Simulation summary

DFT-r2SCAN run on BaY(BO3)2 (R-3) finished: Curie point Tc = 60 K
DFT-r2SCAN run on Y2RhPtIn4 (Amm2) finished: D(EF) = 0.52 per eV per atom
DFT-r2SCAN run on Zr5Ru6Sn (Immm) finished: Drude plasma energy ħΩ_p = 1.97 eV, root-mean-square Fermi velocity = 4.34 ×10⁵ m/s, bulk resistivity × electron mean free path = 58.9 ×10⁻¹⁶ Ω m², minimum plasma frequency = 1.85 eV, maximum Drude plasma frequency = 2.17 eV, ρ × λ (best axis) = 49.2 ×10⁻¹⁶ Ω m²
r2SCAN with spin–orbit coupling run on LaNb7O12 (P21/c), negative charge carriers (e⁻) (remark: The undoped crystal's own electrons and holes change the coefficient by 10 μV/K or more up to 10¹⁹ per cm³ at 600 K and up to 10²⁰ at 900 K, and the second set's often at heavier doping and lower temperature too. Those values hang on the gap, and on giving electrons and holes the same relaxation time. r2SCAN usually makes a gap too narrow. In the DFT code and without spin-orbit coupling, HSE06 gives these bands a gap of 1.21 eV) finished: (S²σ/τ)_max at room temperature = 5.1 ×10¹⁰ W/(m K² s), (S²σ/τ)_max at T = 600 K = 5.8 ×10¹⁰ W/(m K² s), (S²σ/τ)_max at T = 900 K = 5.6 ×10¹⁰ W/(m K² s)
r2SCAN+rVV10 run on a-Al0.32Ta0.07Te0.61O1.88 (remark: a learned potential made the glass) finished: mass density = 5.03 g/cm^3
DFT-PBE run on BiSeI (Pnma) (remark: it relaxed far from the starting structure) finished: enthalpy of formation = -0.4 eV per atom [experimental value: formation enthalpy -102.4 kJ/mol (powder, 298 K, EMF with an ionic-liquid electrolyte)]
r2SCAN+U run on Eu2Mn(BO3)2 (C2/m) finished: energy above the ground-state hull = 17 meV atom⁻¹, ρ = 6.12 g/cm^3
DFT-r2SCAN run on BaCaAl4O8 (Imm2) finished: phonon free energy Fph(50 K) = 80 meV atom⁻¹, phonon free energy Fph(100 K) = 79 meV atom⁻¹, phonon free energy Fph(200 K) = 71 meV atom⁻¹, phonon free energy Fph(298 K) = 56 meV atom⁻¹, phonon free energy Fph(600 K) = -21 meV atom⁻¹, phonon free energy Fph(1000 K) = -178 meV atom⁻¹
r2SCAN+rVV10 run on In3TeI7 (P3m1) finished: shortest In–Te distance = 2.85 Å, shortest In–I distance = 2.94 Å
r2SCAN+rVV10 run on beta-InSe finished: shortest In–Se distance = 2.64 Å
r2SCAN and r2SCAN+rVV10 run on Rb3Sc2Cl9 (R-3c) finished: ε_inf = 2.90, ε_ionic = 4.31, refractive index = 1.70, Δn = 0.002, reflectance in the transparent region below the gap = 0.068, electronic polarizability volume = 35.3 Å³ per formula unit
r2SCAN shifted to the HSE06 gap run on Sr2CdWO6 (P21/c) finished: static refractive index n(0) = 2.07, ε_inf = 4.27, refractive index at a wavelength of 589 nm = 2.12, Δn(λ → ∞) = 0.012, birefringence at 589 nm = 0.014, Abbe number Vd = 26
r2SCAN+rVV10 run on film of NaBr(100) on GaGeTe(0001) finished: work of separation W_sep = 0.180 J/m², shortest interatomic distance across the interface = 3.73 Å, interfacial dipole energy = 0.0726 eV
r2SCAN+rVV10 run on TiSe5 (Cmcm) finished: phonon free energy Fph(50 K) = 29 meV atom⁻¹, phonon free energy Fph(100 K) = 24 meV atom⁻¹, phonon free energy Fph(200 K) = 3 meV atom⁻¹, phonon free energy Fph(298 K) = -29 meV atom⁻¹, phonon free energy Fph(600 K) = -170 meV atom⁻¹, phonon free energy Fph(1000 K) = -416 meV atom⁻¹
DFT-HSE06 run on UV3O10 (P-1) finished: max. abs. magnetic moment per V atom (within atomic spheres) = 0.72 μB
DFT-r2SCAN run on Ru2TiAl (P4/mmm) finished: real permittivity ε′ at 633 nm = 17, imaginary relative permittivity (2nk) at 633 nm = 18
DD-RSH-CAM run on LaTmO3 (Pnma), O vacancy, site 4c at 0.45 0.25 0.62 (remark: further charges may be stable; 4f levels left out) finished: (1−/2−) defect level above the top of the valence band = 6.57 eV, (1−/2−) defect level below the bottom of the conduction band = 1.17 eV
DFT-HSE06 run on NiSbBO5 (C2/c) finished: max. abs. magnetic moment per Ni atom (within atomic spheres) = 1.70 μB
DFT-r2SCAN run on Y3CSe2 (Fddd) finished: n(Y 4d) per atom summed over filled states = 2.0, n(C 2p) per atom summed over filled states = 3.4, centroid of the occupied C 2p PDOS (EF = 0) = -2.30 eV, n(Se 4p) per atom summed over filled states = 4.6, centroid of the occupied Se 4p PDOS (EF = 0) = -4.68 eV
DFT-r2SCAN run on AuAl36B11N48 (P1) (remark: the magnetic order is undecided) finished: maximum magnetic moment on an individual atom = 0.35 μB, μ_0M_s = 0.03 T
DFT-r2SCAN run on K2FeP2S6 (P21/c) finished: single-crystal elastic constant C46 = 0.1 GPa
DFT-r2SCAN run on Ba2Zn3Sn5 (Ibam) finished: density of states at the Fermi level with spin-orbit coupling = 0.27 per eV per atom
SOGGA11 run on IrCoCuAl (F-43m) finished: enthalpy of formation = -0.3 eV per atom
r2SCAN with spin–orbit coupling run on hexagonal Ge2Sb2Te5 (P-3m1) (remark: The undoped crystal's own electrons and holes change the coefficient by 10 μV/K or more up to 10¹⁹ per cm³ at 300 K, up to 10²⁰ at 600 K and up to 10²⁰ at 900 K, and the second set's often at heavier doping and lower temperature too. Those values, of which some even have their sign reversed, hang on the gap, and on giving electrons and holes the same relaxation time. r2SCAN usually makes a gap too narrow. HSE06 gives these bands a gap of 0.09 eV) finished: a-axis electrical conductivity per relaxation time σ/τ of the undoped material at room temperature = 3.1 ×10¹⁸ per Ω m s, a-axis electrical conductivity per relaxation time σ/τ of the undoped material at 600 K = 11 ×10¹⁸ per Ω m s, a-axis electrical conductivity per relaxation time σ/τ of the undoped material at 900 K = 19 ×10¹⁸ per Ω m s, conductivity-to-relaxation-time ratio (undoped, c direction, 300 K) = 1.1 ×10¹⁸ per Ω m s, conductivity-to-relaxation-time ratio (undoped, c direction, 600 K) = 4.3 ×10¹⁸ per Ω m s, conductivity-to-relaxation-time ratio (undoped, c direction, 900 K) = 7.7 ×10¹⁸ per Ω m s